First-principles data

TaNiRuIr [Pmmm] by DFT-r2SCAN -> avg. Bader vol. (Ta) 11.8 Å3, avg. Bader vol. (Ni) 11.1 Å3, avg. Bader vol. (Ru) 14.9 Å3, avg. Bader vol. (Ir) 17.5 Å3
Cs6AgAuO2 [P-6m2] by DD-r²SCANH -> calculated minimum direct band gap 3.077 eV
PtIr3 [Cmmm] by DFT-PBEsol -> mean density of states in a window of roughly ±0.2 eV centred on EF 1.182 states/eV per atom, average electron speed at the Fermi level 4.648 10⁵ m/s, isotropically averaged Drude plasma energy 8.728 eV, bulk resistivity × MFP, directional mean 4.201 10⁻¹⁶ Ω m²
YAM (YAM), magnesium on the aluminum site, reduced coordinates (0.35, 0.68, 0.89), position 4e by DD-RSH-CAM -> transition level ε(+/-) measured from the VBM 2.30 eV, transition level ε(+/-) measured down from the CBM 5.40 eV
NbNa2F6 [P4_2/mnm] by DFT-HSE06 -> maximum absolute site-projected moment within Nb spheres 0.48 Bohr magnetons
dipotassium ditelluride [Pbam], same cell size and shape as RbTe by SG4 (remark: without LO-TO splitting) -> maximum zone-center phonon frequency (no LO-TO splitting) 151 1/cm
ordered InTe0.75Se0.25 [Pmn2_1] by r²SCAN+rVV10 -> IE (monolayer) 5.05 eV, electron affinity of the monolayer 3.91 eV, layer thickness between outermost atomic planes 6.74 Å, repeat distance per layer in the bulk 9.76 Å, distance of closest approach between atoms of different layers 3.58 Å
ZrSrNSF [Amm2] by DFT-r2SCAN -> theoretical density 4.37 g/cm³, formation energy ΔEcp relative to the most competing phases 45 meV per atom, cohesive energy 5.93 eV per atom
ordered Hg0.5Zn0.5Se [I-42d] by r²SCAN+SOC -> mh* (harmonic average over directions) 0.117 m_0
ordered Si0.5Ge0.5 [P-3m1] by PET-OMAD-S (machine-learned potential) (remark: without LO-TO splitting) -> maximum zone-center phonon frequency (no LO-TO splitting) 461 1/cm; vs measured: Si0.5Ge0.5 (diamond-type random alloy, Fd-3m): highest zone-centre phonon = 490 cm⁻¹ (film, 300 K, Raman scattering)
YLuO3 [Pnma] by DFT-r2SCAN -> formation energy relative to the convex hull 74 meV per atom, cohesive energy 7.19 eV per atom, theoretical density 7.69 g/cm³
La3Au2As4 [C2/m] by r²SCAN+rVV10 -> modulus of elasticity in shear 26.8 GPa, Young modulus 71.3 GPa, Poisson's ratio σ 0.33, theoretical density 8.32 g/cm³, inverse volume compressibility 68.1 GPa
copper(III) oxide [R-3c] by r²SCAN and PBEsol+U -> centre of the most intense infrared absorption band 497 1/cm, integrated IR intensity (strongest peak) 1676 km/mol, ΣI_IR 3358 km/mol, max. polar LO freq. 529 1/cm
La2MgSnO6 [P21/c] by DFT-r2SCAN -> ΔE(VB1–VB2) 0.08 eV
Th2Cr2C3 [C2/m], (40-1) surface, no spin by DFT-PBEsol -> surface energy σ 1.97 J/m^2
TiN(100) (Fm-3m) on RuGe(100) (P2_13) by r²SCAN+rVV10 -> smallest cross-interface atomic separation 2.04 Å, interface dipole potential step ΔV -1.80 eV